Calculated properties

Within r²SCAN, of the electrons alone, at long wavelengths, Cs2PbCl2F2 [I4/mmm] is found to have a birefringence of 0.083 and an index of refraction (n) of 1.692. Within DFT (r2SCAN), the manganese palladium boride Mn$_{3}$PdB$_{4}$ [Pmmn, orthorhombic] is found to have a volumetric mass density of 7.29 g/cm3, a formation energy with respect to competing phases of 88 meV/atom, an atomization energy per atom of 5.14 eV per atom and an electronic density of states at the Fermi level N(E$_{F}$) of 0.34 per eV per atom. Within r²SCAN+rVV10, IrSn$_{3}$BO$_{3}$ [R3, rhombohedral] is found to have a ¹¹⁹Sn quadrupole splitting of 4.91 mm/s. Within EDIP (force field), 3C-SiC (+1% uniaxial strain parallel to [110]) is found to have an atomic volume of 10.4 Å3/atom. When unstrained SiC (F-43m) is measured, the volume is 10.35 Å³/atom (diffraction).